Computed values

r2SCAN predicts that AgHg$_{2}$InTe$_{4}$ (I$\bar{4}$2m, No. 121) has a wavenumber of the lowest-lying optical phonon at the Brillouin zone centre (negative if imaginary) of 23.18 cm-1, a mean coefficient of linear thermal expansion at room temperature of 6.290 ppm/°C, a macroscopic Grüneisen parameter at room temperature of 0.662, an isobaric heat capacity at room temperature of 196.24 J/(mol K) and an entropy at 298.15 K of 408.72 J/(mol K).

PET-OMAD-S (machine-learned potential) gives NaLiSe (P4/nmm, No. 129) a wavenumber of the lowest-lying optical phonon at the Brillouin zone centre (negative if imaginary) of 99.55 cm-1, a mean coefficient of linear thermal expansion at room temperature of 29.13 ppm/°C, a linear thermal expansivity normal to the c-axis at room temperature of 24.60 ppm/°C, a linear thermal expansion coefficient parallel to the c axis at room temperature of 38.19 ppm/°C, a macroscopic Grüneisen parameter at room temperature of 1.427 and an isobaric heat capacity at room temperature of 70.83 J/(mol K).

PBEsol predicts that CuSiSbS (R3m, No. 160) has a wavenumber of the lowest-lying optical phonon at the Brillouin zone centre (negative if imaginary) of 56.51 cm-1, a mean coefficient of linear thermal expansion at room temperature of 8.444 ppm/°C, a linear thermal expansivity normal to the c-axis at room temperature of 8.722 ppm/°C, a linear thermal expansion coefficient parallel to the c axis at room temperature of 7.888 ppm/°C, a macroscopic Grüneisen parameter at room temperature of 1.027 and an isobaric heat capacity at room temperature of 90.40 J/(mol K).

PET-OMAD-S (machine-learned potential) predicts that MgHf$_{2}$Sn (P4/mmm, No. 123) has a wavenumber of the lowest-lying optical phonon at the Brillouin zone centre (negative if imaginary) of 125.5 cm-1, a mean coefficient of linear thermal expansion at room temperature of 13.82 ppm/°C, a macroscopic Grüneisen parameter at room temperature of 1.890, an isobaric heat capacity at room temperature of 97.56 J/(mol K) and an entropy at 298.15 K of 153.60 J/(mol K).

r2SCAN gives Au2Cd (Immm) a wavenumber of the lowest-lying optical phonon at the Brillouin zone centre (negative if imaginary) of 61.41 cm-1, a mean coefficient of linear thermal expansion at room temperature of 24.11 ppm/°C, a macroscopic Grüneisen parameter at room temperature of 3.782, an isobaric heat capacity at room temperature of 80.40 J/(mol K) and an entropy at 298.15 K of 154.29 J/(mol K).

PET-OMAD-S (machine-learned potential) gives alpha-cadmium sulphate (CdSO4) (under 4 GPa pressure) a wavenumber of the lowest-lying optical phonon at the Brillouin zone centre (negative if imaginary) of 60.48 cm-1, a mean coefficient of linear thermal expansion at room temperature of 6.971 ppm/°C, a macroscopic Grüneisen parameter at room temperature of 0.766, an isobaric heat capacity at room temperature of 101.52 J/(mol K) and an entropy at 298.15 K of 123.30 J/(mol K). As measured, CdSO4 (Pmn21) at ambient pressure has a heat capacity of 99.6 J/(mol K) (298.15 K, calorimetry). As measured, CdSO4 (orthorhombic, Pmn21) at ambient pressure has a standard entropy of 123 J/(mol K) (298 K).

PET-OMAD-S (machine-learned potential) predicts that AgBiSBr$_{2}$ (Cmcm, No. 63) has a wavenumber of the lowest-lying optical phonon at the Brillouin zone centre (negative if imaginary) of 34.38 cm-1, a mean coefficient of linear thermal expansion at room temperature of 22.68 ppm/°C, a macroscopic Grüneisen parameter at room temperature of 1.790, an isobaric heat capacity at room temperature of 124.90 J/(mol K) and an entropy at 298.15 K of 225.00 J/(mol K).

r2SCAN predicts that ScNiAl$_{2}$ (Cmcm, No. 63) has a wavenumber of the lowest-lying optical phonon at the Brillouin zone centre (negative if imaginary) of 164.4 cm-1, a mean coefficient of linear thermal expansion at room temperature of 9.977 ppm/°C, a macroscopic Grüneisen parameter at room temperature of 1.427, an isobaric heat capacity at room temperature of 91.16 J/(mol K) and an entropy at 298.15 K of 98.96 J/(mol K).

PET-OMAD-S (machine-learned potential) gives VIrGe (F$\bar{4}$3m, No. 216) a wavenumber of the lowest-lying optical phonon at the Brillouin zone centre (negative if imaginary) of 218.5 cm-1, a mean coefficient of linear thermal expansion at room temperature of 6.451 ppm/°C, a macroscopic Grüneisen parameter at room temperature of 1.550, an isobaric heat capacity at room temperature of 69.66 J/(mol K) and an entropy at 298.15 K of 89.43 J/(mol K).

PET-OMAD-S (machine-learned potential) predicts that YSc$_{4}$GaN$_{6}$ (P$\bar{3}$m1, No. 164) has a wavenumber of the lowest-lying optical phonon at the Brillouin zone centre (negative if imaginary) of 81.37 cm-1, a mean coefficient of linear thermal expansion at room temperature of 9.172 ppm/°C, a macroscopic Grüneisen parameter at room temperature of 1.868, an isobaric heat capacity at room temperature of 238.9 J/(mol K) and an entropy at 298.15 K of 222.7 J/(mol K).

r2SCAN predicts that RhCu2Al4 (Cmmm) has a wavenumber of the lowest-lying optical phonon at the Brillouin zone centre (negative if imaginary) of 110.1 cm-1, a mean coefficient of linear thermal expansion at room temperature of 10.52 ppm/°C, a macroscopic Grüneisen parameter at room temperature of 1.693, an isobaric heat capacity at room temperature of 160.30 J/(mol K) and an entropy at 298.15 K of 183.26 J/(mol K).

r2SCAN gives ScPdNiGa (F$\bar{4}$3m, No. 216) a wavenumber of the lowest-lying optical phonon at the Brillouin zone centre (negative if imaginary) of 106.8 cm-1, a mean coefficient of linear thermal expansion at room temperature of 15.26 ppm/°C, a macroscopic Grüneisen parameter at room temperature of 2.436, an isobaric heat capacity at room temperature of 99.60 J/(mol K) and an entropy at 298.15 K of 147.04 J/(mol K).

r2SCAN predicts that TaRu$_{2}$In (Fm$\bar{3}$m, No. 225) has a wavenumber of the lowest-lying optical phonon at the Brillouin zone centre (negative if imaginary) of 142.3 cm-1, a mean coefficient of linear thermal expansion at room temperature of 6.407 ppm/°C, a macroscopic Grüneisen parameter at room temperature of 1.898, an isobaric heat capacity at room temperature of 95.28 J/(mol K) and an entropy at 298.15 K of 127.68 J/(mol K).

PET-OMAD-S (machine-learned potential) gives AlPO$_{4}$ (I$\bar{4}$, No. 82) a wavenumber of the lowest-lying optical phonon at the Brillouin zone centre (negative if imaginary) of 116.2 cm-1, a mean coefficient of linear thermal expansion at room temperature of 10.01 ppm/°C, a linear thermal expansivity normal to the c-axis at room temperature of 18.67 ppm/°C, a linear thermal expansion coefficient parallel to the c axis at room temperature of -7.308 ppm/°C, a macroscopic Grüneisen parameter at room temperature of 0.341 and an isobaric heat capacity at room temperature of 93.30 J/(mol K). Experimentally, AlPO4 (P3121) has a linear thermal expansion coefficient of 15.9 10⁻⁶/K (in the basal plane, 298 K, lattice parameters against temperature). Experimentally, AlPO4 (berlinite, P3121) has a linear thermal expansion coefficient of 9.7 10⁻⁶/K (along c, first-order coefficient) and a heat capacity of 93.18 J/(mol K) (298.15 K). Experimentally, AlPO4 (high cristobalite, cubic, F-43m) has a linear thermal expansion coefficient of 1.93 10⁻⁶/K (above transition at 202 C, high-temperature XRD). Experimentally, AlPO4 (α-quartz type, P3121) has a Grüneisen parameter of 0.608 (298 K, ultrasonic pulse).

PBEsol gives ScSe (P-6m2) a wavenumber of the lowest-lying optical phonon at the Brillouin zone centre (negative if imaginary) of 230.7 cm-1, a mean coefficient of linear thermal expansion at room temperature of 11.65 ppm/°C, a linear thermal expansivity normal to the c-axis at room temperature of 12.29 ppm/°C, a linear thermal expansion coefficient parallel to the c axis at room temperature of 10.38 ppm/°C, a macroscopic Grüneisen parameter at room temperature of 1.530 and an isobaric heat capacity at room temperature of 49.26 J/(mol K).

r2SCAN gives TiCuAl$_{2}$ (P4/mmm, No. 123) a wavenumber of the lowest-lying optical phonon at the Brillouin zone centre (negative if imaginary) of 171.6 cm-1, a mean coefficient of linear thermal expansion at room temperature of 11.12 ppm/°C, a macroscopic Grüneisen parameter at room temperature of 1.632, an isobaric heat capacity at room temperature of 91.44 J/(mol K) and an entropy at 298.15 K of 101.40 J/(mol K).

PBEsol predicts that MgHfAu$_{2}$ (Fm$\bar{3}$m, No. 225) has a wavenumber of the lowest-lying optical phonon at the Brillouin zone centre (negative if imaginary) of 71.18 cm-1, a mean coefficient of linear thermal expansion at room temperature of 11.33 ppm/°C, a macroscopic Grüneisen parameter at room temperature of 2.077, an isobaric heat capacity at room temperature of 99.36 J/(mol K) and an entropy at 298.15 K of 177.12 J/(mol K).

PET-OMAD-S (machine-learned potential) predicts that CaScSe2 (P4/mmm) has a wavenumber of the lowest-lying optical phonon at the Brillouin zone centre (negative if imaginary) of 86.36 cm-1, a mean coefficient of linear thermal expansion at room temperature of 16.62 ppm/°C, a linear thermal expansivity normal to the c-axis at room temperature of 16.54 ppm/°C, a linear thermal expansion coefficient parallel to the c axis at room temperature of 16.79 ppm/°C, a macroscopic Grüneisen parameter at room temperature of 1.946 and an isobaric heat capacity at room temperature of 97.08 J/(mol K).

PET-OMAD-S (machine-learned potential) gives Cu$_{2}$Si (Immm, No. 71) a wavenumber of the lowest-lying optical phonon at the Brillouin zone centre (negative if imaginary) of 134.3 cm-1, a mean coefficient of linear thermal expansion at room temperature of 12.39 ppm/°C, a macroscopic Grüneisen parameter at room temperature of 1.633, an isobaric heat capacity at room temperature of 71.10 J/(mol K) and an entropy at 298.15 K of 95.13 J/(mol K).

r2SCAN gives NbGe$_{2}$ (I4/mmm, No. 139) a wavenumber of the lowest-lying optical phonon at the Brillouin zone centre (negative if imaginary) of 158.5 cm-1, a mean coefficient of linear thermal expansion at room temperature of 9.796 ppm/°C, a linear thermal expansivity normal to the c-axis at room temperature of 9.902 ppm/°C, a linear thermal expansion coefficient parallel to the c axis at room temperature of 9.582 ppm/°C, a macroscopic Grüneisen parameter at room temperature of 1.842 and an isobaric heat capacity at room temperature of 72.33 J/(mol K).

PBEsol predicts that double perovskite Ba$_{2}$ScTaO$_{6}$ (Fm$\bar{3}$m, No. 225) has a wavenumber of the lowest-lying optical phonon at the Brillouin zone centre (negative if imaginary) of 85.91 cm-1, a mean coefficient of linear thermal expansion at room temperature of 7.453 ppm/°C, a macroscopic Grüneisen parameter at room temperature of 1.475, an isobaric heat capacity at room temperature of 207.2 J/(mol K) and an entropy at 298.15 K of 240.8 J/(mol K).

PBEsol predicts that ScCu$_{4}$In (F$\bar{4}$3m, No. 216) has a wavenumber of the lowest-lying optical phonon at the Brillouin zone centre (negative if imaginary) of 105.8 cm-1, a mean coefficient of linear thermal expansion at room temperature of 13.71 ppm/°C, a macroscopic Grüneisen parameter at room temperature of 1.927, an isobaric heat capacity at room temperature of 144.96 J/(mol K) and an entropy at 298.15 K of 201.30 J/(mol K).

PBEsol predicts that BaTe$_{3}$ (Cmcm, No. 63) has a wavenumber of the lowest-lying optical phonon at the Brillouin zone centre (negative if imaginary) of 25.93 cm-1, a mean coefficient of linear thermal expansion at room temperature of 21.02 ppm/°C, a macroscopic Grüneisen parameter at room temperature of 1.030, an isobaric heat capacity at room temperature of 100.04 J/(mol K) and an entropy at 298.15 K of 214.00 J/(mol K).

PBEsol predicts that wurtzite ZnSe (P63mc) (at 3 GPa) has a wavenumber of the lowest-lying optical phonon at the Brillouin zone centre (negative if imaginary) of 43.97 cm-1, a mean coefficient of linear thermal expansion at room temperature of 4.651 ppm/°C, a linear thermal expansivity normal to the c-axis at room temperature of 4.786 ppm/°C, a linear thermal expansion coefficient parallel to the c axis at room temperature of 4.381 ppm/°C, a macroscopic Grüneisen parameter at room temperature of 0.601 and an isobaric heat capacity at room temperature of 47.10 J/(mol K). Measurements on ZnSe (F-43m) at ambient pressure find a linear thermal expansion coefficient of 7.6 10⁻⁶/K (300 K) and a heat capacity of 47.6 J/(mol K) (294 K). Measurements on ZnSe (cubic, F-43m) at ambient pressure find a linear thermal expansion coefficient of 7 10⁻⁶/K. Measurements on ZnSe (zincblende, F-43m) at ambient pressure find a linear thermal expansion coefficient of 7.7 10⁻⁶/K (300 K) and a Grüneisen parameter of 0 (low-temperature limit, from thermal expansion).

r2SCAN predicts that AgInTe$_{2}$ (R3m, No. 160) has a wavenumber of the lowest-lying optical phonon at the Brillouin zone centre (negative if imaginary) of 26.22 cm-1, a mean coefficient of linear thermal expansion at room temperature of 8.486 ppm/°C, a macroscopic Grüneisen parameter at room temperature of 0.835, an isobaric heat capacity at room temperature of 98.56 J/(mol K) and an entropy at 298.15 K of 194.84 J/(mol K). In the lab, AgInTe2 (I-42d) shows a linear thermal expansion coefficient of 5.5 10⁻⁶/K.

PBEsol predicts that Cu$_{2}$CdPbTe$_{4}$ (I$\bar{4}$2m, No. 121) has a wavenumber of the lowest-lying optical phonon at the Brillouin zone centre (negative if imaginary) of 40.42 cm-1, a mean coefficient of linear thermal expansion at room temperature of 7.024 ppm/°C, a macroscopic Grüneisen parameter at room temperature of 0.753, an isobaric heat capacity at room temperature of 196.88 J/(mol K) and an entropy at 298.15 K of 368.24 J/(mol K).

r2SCAN predicts that Ba$_{2}$OTe (P4/nmm, No. 129) has a wavenumber of the lowest-lying optical phonon at the Brillouin zone centre (negative if imaginary) of 36.53 cm-1, a mean coefficient of linear thermal expansion at room temperature of 14.40 ppm/°C, a linear thermal expansivity normal to the c-axis at room temperature of 16.02 ppm/°C, a linear thermal expansion coefficient parallel to the c axis at room temperature of 11.17 ppm/°C, a macroscopic Grüneisen parameter at room temperature of 1.353 and an isobaric heat capacity at room temperature of 96.80 J/(mol K).

PET-OMAD-S (machine-learned potential) predicts that HfSeTe (F$\bar{4}$3m, No. 216) has a wavenumber of the lowest-lying optical phonon at the Brillouin zone centre (negative if imaginary) of 51.80 cm-1, a mean coefficient of linear thermal expansion at room temperature of 12.97 ppm/°C, a macroscopic Grüneisen parameter at room temperature of 0.947, an isobaric heat capacity at room temperature of 73.35 J/(mol K) and an entropy at 298.15 K of 126.63 J/(mol K).

PBEsol predicts that MgCd$_{2}$SeTe$_{2}$ (P3m1, No. 156) has a wavenumber of the lowest-lying optical phonon at the Brillouin zone centre (negative if imaginary) of 27.66 cm-1, a mean coefficient of linear thermal expansion at room temperature of 4.500 ppm/°C, a macroscopic Grüneisen parameter at room temperature of 0.448, an isobaric heat capacity at room temperature of 144.30 J/(mol K) and an entropy at 298.15 K of 258.96 J/(mol K).

r2SCAN gives SrCa2Sb2 (P-3m1) a wavenumber of the lowest-lying optical phonon at the Brillouin zone centre (negative if imaginary) of 74.94 cm-1, a mean coefficient of linear thermal expansion at room temperature of 13.12 ppm/°C, a macroscopic Grüneisen parameter at room temperature of 1.151, an isobaric heat capacity at room temperature of 122.30 J/(mol K) and an entropy at 298.15 K of 206.65 J/(mol K).

PBEsol predicts that TaVB$_{4}$ (P6/mmm, No. 191) has a wavenumber of the lowest-lying optical phonon at the Brillouin zone centre (negative if imaginary) of 180.5 cm-1, a mean coefficient of linear thermal expansion at room temperature of 5.545 ppm/°C, a macroscopic Grüneisen parameter at room temperature of 1.609, an isobaric heat capacity at room temperature of 96.36 J/(mol K) and an entropy at 298.15 K of 77.64 J/(mol K).

PBEsol gives RbAuS (Cmcm) a wavenumber of the lowest-lying optical phonon at the Brillouin zone centre (negative if imaginary) of 31.47 cm-1, a mean coefficient of linear thermal expansion at room temperature of 38.73 ppm/°C, a macroscopic Grüneisen parameter at room temperature of 1.274, an isobaric heat capacity at room temperature of 74.22 J/(mol K) and an entropy at 298.15 K of 141.09 J/(mol K).